Calculated properties

Within r²SCAN+rVV10, the francium calcium tin chloride Fr₂CaSnCl₆ [Fm3̄m] is found to have a volume of 32.9 Å³/atom.

the Ta-Co-Ru compound Ta₂Co₃Ru₃ [Fmmm] was studied in HSE06, where its volume equals 13.0 Å³/atom.

ZnSiBiSb [R3m] was studied in PBEsol, where its volume equals 28.8 Å³/atom.

the calcium aluminum arsenide Ca₃Al₂As₄ [C2/c] (-2.4% isotropic strain within the (010) plane) was studied in r2SCAN, where its volume equals 23.3 Å³/atom.

Within r2SCAN, BaSO4 [Pnma] is found to have a volume of 14.5 Å³/atom. Experimentally, it has a volume of 14.45 Å³/atom (diffraction).

MgTeO4 [P21/c] was studied in r2SCAN, where its volume equals 11.2 Å³/atom.

Within LDA, NiGe [Pmmn] is found to have a volume of 12.5 Å³/atom. Measurements on NiGe (Pnma) find a volume of 13.40 Å³/atom (diffraction).

the silver magnesium fluoride Ag₇MgF₁₂ [R3̄] was studied in r2SCAN, where its volume equals 20.3 Å³/atom.

Within r2SCAN, LaAsO₃ [P2₁/m] is found to have a volume of 14.2 Å³/atom.

Within HSE03, the Cu-Ni-Zn compound CuNiZn₂ [P4/mmm] is found to have a volume of 12.4 Å³/atom.

Within r²SCAN+rVV10, KAgSnBr6 [P-31c] is found to have a volume of 33.0 Å³/atom.

Within r2SCAN, the lanthanum nickel germanide La₄Ni₃Ge₈ [Pmm2] is found to have a volume of 20.5 Å³/atom.

brannerite-type ZnV₂O₆ was studied in PBEsol, where its volume equals 10.9 Å³/atom. In experiments on ZnV2O6 (C2), the volume is 11.07 Å³/atom (diffraction).

Within r2SCAN, the La-Rh-Ir-Sn compound La₃RhIr₂Sn₃ [P6̄2m] is found to have a volume of 23.0 Å³/atom.

Within r2SCAN, TaMnIrRh [Pmmm] (remark: doubtful: it relaxed to a cell whose proportions differ from the given one's by over 8%) is found to have a volume of 14.8 Å³/atom.

Within PBEsol, Cu6SnMoS8 [F-43m] (at 6 GPa) is found to have a volume of 17.8 Å³/atom.

the Nb-Au-In compound NbAuIn [P6₃/mmc] was studied in PET-MAD-S 1.6 (machine-learned potential), where its volume equals 18.8 Å³/atom.

Mg₂Pb₂S₂TeSe [Pm] was studied in r2SCAN, where its volume equals 31.6 Å³/atom.

Within r²SCAN-L, the Ti-Mo-Au-Al compound TiMoAuAl₅ [Pmm2] is found to have a volume of 15.4 Å³/atom.

the potassium barium rhodium oxide KBaRhO₃ [C2/m] was studied in r2SCAN, where its volume equals 17.5 Å³/atom.

Rh (spin-restricted) was studied in r2SCAN, where its volume equals 13.7 Å³/atom. When Rh (Fm-3m) is measured, the volume is 13.75 Å³/atom (diffraction).

Within HSE06, Al3Pt2 [P-3m1] is found to have a volume of 15.9 Å³/atom.

Pb5Te7 [C2/m] was studied in r²SCAN+rVV10, where its volume equals 34.7 Å³/atom.

SnSi₆C₃Ge₄ [Cm] ([100] axis strained uniaxially by -0.75%) was studied in PBEsol, where its volume equals 16.2 Å³/atom.